{"compound": "GeF2", "space_group": "P212121", "method": "rVV10", "unit-cell edge length b [Å]": 5.229, "mass density [g cm⁻³]": 3.909, "experiment": "a = 4.682, b = 5.158, c = 8.312 Å (diffraction, on the paper's own axes), density 3.64 g/cm³ (orthorhombic, 298 K)"}